Computed values

Within r2SCAN, SrSn3 [R-3m, no. 166] is found to have a magnetic moment per atom of 0.0 Bohr magnetons per atom.

Within r2SCAN, zinc-blende GaAs [F-43m] is found to have a magnetic moment per atom of 0.0 Bohr magnetons per atom.

Within r2SCAN+rVV10, (NH4)2K10LiZn6RhF28 [P1, no. 1] is found to have a magnetic moment per atom of 0.0 Bohr magnetons per atom.

Ba2RuFeO6 [Fm-3m, no. 225] was studied in WC, where its magnetic moment per atom equals 0.6 Bohr magnetons per atom.

Within r2SCAN, Hf3VP4 [P3m1, no. 156] is found to have a magnetic moment per atom of 0.0 Bohr magnetons per atom.

Within HSE06, CaMg2P2 [P-3m1] is found to have a magnetic moment per atom of 0.0 Bohr magnetons per atom.

Within r2SCAN, infinite-layer CaFeO2 [P4/mmm, no. 123] (with the lattice vectors of CaCuO2) is found to have a magnetic moment per atom of 0.9 Bohr magnetons per atom.

Within HISS, Ba3CaFe2Se9 [P3m1] (remark: not the ground state) is found to have a magnetic moment per atom of 0.0 Bohr magnetons per atom.

ZnInAsTe [R3m, no. 160] was studied in r2SCANh, where its magnetic moment per atom equals 0.0 Bohr magnetons per atom.

Within r2SCAN+U+rVV10, BiNi2AlO6 [Pnma, no. 62] is found to have a magnetic moment per atom of 0.0 Bohr magnetons per atom.

YTiTa2O8 [I-4, no. 82] was studied in HSE06, where its magnetic moment per atom equals 0.1 Bohr magnetons per atom.

HfZrMn4 [F-43m, no. 216] (-1% uniaxial strain parallel to [110]) was studied in HSE06, where its magnetic moment per atom equals 1.8 Bohr magnetons per atom.

Within PBEsol, ZnCrSi4O10 [P4/ncc] is found to have a magnetic moment per atom of 0.2 Bohr magnetons per atom.

LiV4OF11 [P1, no. 1] was studied in r2SCAN+U, where its magnetic moment per atom equals 0.5 Bohr magnetons per atom.

WNiRu [P4/nmm, no. 129] was studied in r2SCAN, where its magnetic moment per atom equals 0.0 Bohr magnetons per atom.

Hf3OsSi3 [Cmcm, no. 63] was studied in r2SCAN, where its magnetic moment per atom equals 0.0 Bohr magnetons per atom.

Fr2NaAmBr6 [Fm-3m] was studied in r2SCAN+rVV10, where its magnetic moment per atom equals 0.6 Bohr magnetons per atom.

Heusler TaCo2Al (under biaxial strain of -2.25% in the (001) plane) was studied in M06-SX, where its magnetic moment per atom equals 0.5 Bohr magnetons per atom. When unstrained TaCo2Al (Fm-3m) is measured, the saturation moment per atom is 0.375 μB.

Tl2PuBr6 [P-31m, no. 162] was studied in r2SCAN+rVV10, where its magnetic moment per atom equals 0.0 Bohr magnetons per atom.

Within r2SCAN, FeInZrSe3 [Cmcm, no. 63] is found to have a magnetic moment per atom of 0.0 Bohr magnetons per atom.

Within LDA, IrCo2PtSi4 [Pmmm, no. 47] (with the lattice vectors of IrCo2NiSi4) is found to have a magnetic moment per atom of 0.0 Bohr magnetons per atom.

Within r2SCAN, Ni4IrPd3 [I4/mmm, no. 139] is found to have a magnetic moment per atom of 0.7 Bohr magnetons per atom.

WNi12In3 [P4/mmm, no. 123] was studied in r2SCAN, where its magnetic moment per atom equals 0.1 Bohr magnetons per atom.

Tl3VCl6 [P2_1/c, no. 14] was studied in r2SCAN+U+rVV10, where its magnetic moment per atom equals 0.2 Bohr magnetons per atom.

Within r2SCAN, MnMo2O7 [C2/c, no. 15] is found to have a magnetic moment per atom of 0.0 Bohr magnetons per atom.

SiSe4 [Iba2, no. 45] was studied in r2SCAN+rVV10, where its magnetic moment per atom equals 0.0 Bohr magnetons per atom.

Within r2SCAN, LaMnRuGe2 [I-4m2, no. 119] is found to have a magnetic moment per atom of 0.6 Bohr magnetons per atom.

The (001) surface of epsilon-FeSi [P213] (4.4 Å film) was studied in r2SCAN, where its magnetic moment per atom equals 1.1 Bohr magnetons per atom.

Within r2SCAN, L10 IrMn (+1.8% [110]/[001] shear strain) is found to have a magnetic moment per atom of 0.0 Bohr magnetons per atom.

Within PBEsol, CrPt4Ni3 [I4/mmm, no. 139] is found to have a magnetic moment per atom of 0.5 Bohr magnetons per atom.

Within r2SCAN+U+rVV10, CuPuBr6 [C2/m, no. 12] is found to have a magnetic moment per atom of 0.4 Bohr magnetons per atom.

Tl2TcClF5 [I4mm, no. 107] was studied in r2SCAN, where its magnetic moment per atom equals 0.0 Bohr magnetons per atom.